We ran PET-MAD-S 1.6 (machine-learned potential) on GeSiC2 (space group R3m) (+2.4% biaxial strain in the (0001) plane) and found that its atomic volume is 12.0 A^3/atom.

We ran r²SCAN+rVV10 on KInBr2 (space group P4/mmm) and found that its atomic volume is 35.0 A^3/atom.

When hcp lutetium (-1% uniaxial strain along [0001]) is calculated with GGA-PBEsol, the atomic volume is 27.3 A^3/atom. Experimentally, unstrained Lu (P63/mmc) has a volume of 29.50 Å³/atom (diffraction).

We ran GGA-PBEsol on RaBaCu4As4 (space group Cmmm) and found that its atomic volume is 20.4 A^3/atom.

When NaMnFeAs2 (space group I-4m2) is calculated with r²SCAN, the atomic volume is 20.5 A^3/atom.

We ran r²SCAN on RuZn2H6 (space group Fm-3m) and found that its atomic volume is 7.5 A^3/atom.

When NdCr2AsO (space group I41/amd) is calculated with BEEF-vdW, the atomic volume is 17.1 A^3/atom.

When tetragonal perovskite PTO (at 5 GPa) is calculated with GGA-PBEsol, the atomic volume is 11.9 A^3/atom. Experimentally, PbTiO3 (P4mm) at ambient pressure has a volume of 12.63 Å³/atom (diffraction).

When LiPdAl2 (space group Fm-3m) is calculated with r²SCAN, the atomic volume is 13.9 A^3/atom. In experiments on it, the volume is 13.81 Å³/atom (diffraction).

When Na2ThF6 (space group P321) is calculated with r²SCAN, the atomic volume is 13.1 A^3/atom.

When imiterite (Ag2HgS2) (no spin) is calculated with r²SCAN, the atomic volume is 20.8 A^3/atom. Experiment gives Ag2HgS2 (P21/c) a volume of 20.34 Å³/atom (diffraction).

We ran PBE+D4 on CsRb3H4 (space group Pm-3m) and found that its atomic volume is 28.0 A^3/atom.

When Hf6SnBAs (space group P-6) is calculated with r²SCAN, the atomic volume is 18.9 A^3/atom.

When HfTiN2 (space group P4/mmm) (1 + 1 superlattice) is calculated with MACE-MPA-0 (machine-learned potential), the atomic volume is 10.8 A^3/atom.

We ran r²SCAN+U on Sr2CoO4 (space group I4/mmm) and found that its atomic volume is 13.1 A^3/atom.

We ran MACE-MPA-0 (machine-learned potential) on La3TiBi2O9 (space group Cmmm) and found that its atomic volume is 15.6 A^3/atom.

When InGaN2 (space group P3m1) (+2.4% biaxial strain in the (0001) plane) is calculated with MACE-MPA-0 (machine-learned potential), the atomic volume is 14.3 A^3/atom.

When Sc6GaN7 (space group Immm) (-1% biaxial strain in the (001) plane) is calculated with SevenNet-l3i5 (machine-learned potential), the atomic volume is 11.2 A^3/atom.

When CsSc(SO4)2 (space group P-3) is calculated with r²SCAN, the atomic volume is 16.4 A^3/atom.

We ran GGA-PBEsol on SiGe (space group P-3m1) (+3.6% uniaxial strain along [0001]) and found that its atomic volume is 21.8 A^3/atom.

When Ge5Si (space group P3m1) (+2.25% biaxial strain in the (11-20) plane) is calculated with GGA-PBEsol, the atomic volume is 23.2 A^3/atom.

When TiTaAl2 (space group P4/mmm) is calculated with LDA, the atomic volume is 15.7 A^3/atom.

When Mg6VO8 (space group I4/mmm) is calculated with PBE+U, the atomic volume is 10.2 A^3/atom.

We ran GGA-PBEsol on ZrTiO4 (space group I-4m2) and found that its atomic volume is 12.8 A^3/atom.

When chalcopyrite MgSnP2 is calculated with r²SCAN, the atomic volume is 25.0 A^3/atom.

We ran r²SCAN+U on K6Mn7Sb3O18 (space group P-1) and found that its atomic volume is 13.8 A^3/atom.

We ran GGA-PBE on BaNd2FeS5 (space group I4/mcm) and found that its atomic volume is 23.3 A^3/atom.

We ran r²SCAN on YbAuBi (space group F-43m) and found that its atomic volume is 27.1 A^3/atom. In the lab, YbAuBi (F-43m) shows a volume of 26.74 Å³/atom (diffraction).

We ran PET-OMat-S (machine-learned potential) on NbTa2C3 (space group I4/mmm) and found that its atomic volume is 11.3 A^3/atom.

When Sr2Ru2Rh3B4 (space group Fmmm) is calculated with GGA-PBEsol, the atomic volume is 14.1 A^3/atom.

We ran r²SCAN+rVV10 on KCuHg(CN)3 (space group C2/m) and found that its atomic volume is 17.9 A^3/atom.

We ran PET-MAD-S 1.6 (machine-learned potential) on TaMo3 (space group Cmmm) and found that its atomic volume is 16.3 A^3/atom.